Simulation summary

According to DFT-r2SCAN, AlSb2O6 in P321 has a volume of 11.1 Å³/atom.
According to DFT-r2SCAN, CoNiO3 in R-3 has a volume of 8.7 Å³/atom.
According to r²SCAN+rVV10, monoclinic Tl2SnS2 in P2_1/c, #14 has a volume of 27.7 Å³/atom.
According to rev-vdW-DF2, rhombohedral LaCu in R-3m, #166 has a volume of 25.2 Å³/atom.
At the DFT-r2SCAN level, LiGaGe in P63mc shows a volume of 17.1 Å³/atom. Experiment gives it a volume of 17.07 Å³/atom (diffraction).
At the PET-MAD-S 1.6 (machine-learned potential) level, Ti2MoZr6N3 in C2/m (-2% uniaxial strain along [010]) shows a volume of 16.7 Å³/atom.
According to SevenNet-0 (machine-learned potential), monoclinic VIr2Se6 in C2/m, #12 has a volume of 19.7 Å³/atom.
At the HSE12 level, cubic Li2PtIn in F-43m, #216 shows a volume of 15.8 Å³/atom.